Pd$_{5}$AlI$_{2}$ (space group I4/mmm) was studied in r2SCAN+rVV10, where its reflectance at a wavelength of 450 nm equals 48 %, its reflectance at a wavelength of 550 nm equals 56 %, its reflectance at a wavelength of 633 nm equals 56 % and its reflectance at a wavelength of 650 nm equals 56 %.

Within hybrid DFT (HSE06), Sc$_{5}$Ag$_{4}$Zn (space group P4/mmm) (-4.5% [110] uniaxial strain) is found to have an atomic volume of 20 Å³ per atom.

Within RPBE, the (103) surface of Mg2In12Sn10PTe23 (space group Imm2) (remark: relaxed again to a volume 9% larger than its try's) is found to have a ΔE_H (RPBE) of -0.19 eV, a RPBE adsorption energy of OH of 0.38 eV and an E$_{ads}$(H) − E$_{ads}$(OH) (RPBE) of -0.57 eV.

Within DFT (r2SCAN), CdZn$_{4}$Te$_{5}$ (space group P3m1) is found to have an atomic volume of 30 Å³ per atom.

SrMg$_{2}$Au$_{2}$Ge$_{2}$ (space group R$\bar{3}$m) was studied in DFT (r2SCAN), where its electronic DOS at the Fermi energy equals 0.29 per eV per atom.

Co$_{2}$F$_{5}$ (space group Cc) was studied in r2SCAN+U, where its formation enthalpy equals -2.2 eV per atom.

Within r2SCAN+rVV10 with the gap of G0W0@r2SCAN, with independent particles, InSb3O6 (space group P21/c) (gap: G0W0, wavelength: 193, period: 100, width: 30, height: 150) is found to have a film RI at 193 nm of 2.45 and an extinction coefficient k of the film at 193 nm of 0.93.

CrPd5Cu2 (space group I4/mmm) was studied in DFT (PBEsol) (remark: not the ground state), where its net magnetic moment μ equals 0.3 μB per atom.

Na(H$_{3}$PO$_{4}$)(H$_{2}$PO$_{4}$) (hemisodium phosphate) (space group P2$_{1}$/c) was studied in DFT (r2SCAN), where its atomic volume equals 11 Å³ per atom. When Na(H3PO4)(H2PO4) (P21/c) is measured, the volume is 10.69 Å³/atom (diffraction).

Within r2SCAN+rVV10, F$\bar{4}$3m SiC(110) on an Ia$\bar{3}$d Y$_{3}$Al$_{5}$O$_{12}$(110) substrate is found to have a minimum interfacial distance of 1.61 angstrom.

Within r2SCAN+rVV10, Cd$_{2}$AsCl$_{2}$ (space group P2$_{1}$/c) is found to have a Bader volume averaged over Cd sites of 21.1 Å³, a Bader volume averaged over As sites of 27.0 Å³ and a Bader volume averaged over Cl sites of 29.1 Å³.

Within r2SCAN+rVV10, PtSe$_{4}$ (space group P2$_{1}$/c) is found to have an interband ε$_{2}$ at 3 eV of 16 and an interband ε$_{2}$ at 5 eV of 5.9.

Within r2SCAN+rVV10 shifted to the HSE06 gap, C$_{10}$H$_{22}$N$_{2}$O (space group C2/c) is found to have a photon energy hν at the 1 per micron onset of direct absorption of 6.65 eV, a computed offset of the absorption onset above the band gap of 0.33 eV, a photon energy hν at the 10 per micron onset of direct absorption of 6.88 eV, an α$_{dir}$(589 nm) of 0.00 per μm and an ideal solar conversion efficiency of a 0.5 micron thick PV cell without phonon-assisted absorption of 0.0 %.

Sr$_{3}$Ni$_{2}$Cu$_{2}$Sb$_{4}$ (space group P$\bar{3}$m1) was studied in r2SCAN+rVV10, where its ⟨q$_{Bader}$⟩(Sr) equals 1.40 e, its ⟨q$_{Bader}$⟩(Ni) equals -0.24 e, its ⟨q$_{Bader}$⟩(Cu) equals -0.32 e and its ⟨q$_{Bader}$⟩(Sb) equals -0.77 e.

Within DFT (PBEsol), Hg$_{2}$MgO$_{3}$ (space group Cmc2$_{1}$) is found to have an isotropic shear modulus μ (Hill approximation) of 11.99 GPa, a Hill Young's modulus E$_{H}$ of 34.61 GPa, a Poisson's ratio (Hill) of 0.443, a v$_{L}$ (polycrystal) of 3.705 km s⁻¹, a transverse sound velocity v$_{t}$ of the polycrystalline aggregate of 1.188 km s⁻¹ and a θ$_{D}$ from the mean sound velocity of 161.8 K.

Within r2SCAN with HSE06 band edges, a zirconium substitutional on zinc in ZnInGaO$_{4}$ (indium gallium zinc oxide) (space group R3m) (remark: further charges may be stable) is found to have a (2+/+) thermodynamic transition level above the valence band edge of 2.90 eV, a (2+/+) thermodynamic transition level below the conduction band edge of 0.11 eV and a donor ionization energy (+/0) of 0.03 eV.